1. Y₃ScTe₈ (C2): PET-MAD-S 1.6 (machine-learned potential) bulk elastic modulus 39 GPa
2. CeCu2In (Fm-3m): r²SCAN phonon free energy F_ph(50 K) 18 meV per atom, phonon free energy F_ph(100 K) 12 meV per atom, phonon free energy F_ph(200 K) -17 meV per atom, phonon free energy F_ph(298 K) -57 meV per atom, phonon free energy F_ph(600 K) -224 meV per atom, phonon free energy F_ph(1000 K) -505 meV per atom
3. ZrSnO₃ (R-3): HSE06+D3 (remark: with a line 81% as strong at 260 cm⁻¹) strongest IR-active phonon frequency from the HSE06 hybrid functional 410 cm^-1
4. Cu₂HgSiTe₂Se₂ (C2), conduction electrons: r²SCAN + SOC (remark: The undoped crystal's own electrons and holes change the coefficient by 10 μV/K or more up to 10¹⁸ per cm³ at 600 K and up to 10¹⁹ at 900 K, and the second set's often at heavier doping and lower temperature too. Those values hang on the gap, and on giving electrons and holes the same relaxation time. r2SCAN usually makes a gap too narrow. HSE06 gives these bands a gap of 0.76 eV) Seebeck coefficient S at T = 600 K and doping concentration 1e+18 cm⁻³ -210 μV/K, Seebeck coefficient S at T = 600 K and doping concentration 1e+19 cm⁻³ -212 μV/K, Seebeck coefficient S at T = 600 K and doping concentration 1e+20 cm⁻³ -106 μV/K
5. Sc6PBi5 (C2/m): PET-MAD-S 1.6 (machine-learned potential) min. optical phonon freq. at Γ (imag. as negative) 52.52 cm^-1
6. Sr3Ga2N4 (C2/c): r²SCAN + SOC valence-band spin splitting Δ_v 0.00 meV, valence-band spin-splitting constant 0.00 eV Å, CB spin splitting 0.00 meV, spin-splitting strength α in the conduction band 0.00 eV Å
7. MgCN₂ (P6₃/mmc), (10-12) face, terminated by N over C, from the bulk band edges: HSE06 conduction band minimum below the vacuum level 1.7 eV
8. CaMoO₃ (C2/c): r²SCAN+U ∂E_g/∂p -10.7 meV/GPa, calculated slope of E_g versus the natural logarithm of volume 1.85 eV, calculated dE_g^dir/d ln V 1.77 eV, d ln μ/d ln V of the magnetic moment μ 0.37, inverse volume compressibility 172 GPa
9. Nb₂AuC (P6₃/mmc): PBEsol+DMFT maximum PM-phase persistent d-shell moment 0.048 μB, maximum equal-time d-shell moment 1.695 μB, ratio of the quasiparticle effective mass to the band mass 1.076
10. YbOCl (R-3m): r²SCAN+rVV10 ΔE_hull 0.0 meV per atom, cohesion energy 5.28 eV/atom, density 6.81 g/cm³, heat of formation with spin-orbit effects included -3.187 eV/atom [experimental value: formation enthalpy = -3.324 eV/atom (powder, average of published experimental values)]
11. pyrochlore Y2Ge2O7 (Fd-3m): r²SCAN+U ΔSCF, scaled to measurement estimated lowest 4f→5d absorption energy of Ce³⁺ 3.01 eV
12. Rh3InPbS2 (R-3m): r²SCAN occupied Pb 6s band centre relative to E_F -8.99 eV, 6p-projected electron count per Pb site in the occupied bands 2.1, occupied Pb 6p band centre relative to E_F -3.60 eV, 3p-projected electron count per S site in the occupied bands 4.4, occupied S 3p band centre relative to E_F -4.47 eV
13. Al2SeS (Cm): HSE06+D3 calculated energy band gap 2.3 eV
14. a-Hf₀.₈₁Mg₀.₁₉O₀.₉₂₄N₀.₅₉₁: r²SCAN (remark: a learned potential made the glass) static dielectric constant 22.897
15. α-Mg: r²SCAN average Bader volume per Mg atom 17.9 Å3
16. AgIn (Pmmn): r²SCAN real part ε_1 of the complex permittivity for 633 nm light -24, imaginary permittivity ε″ at 633 nm 21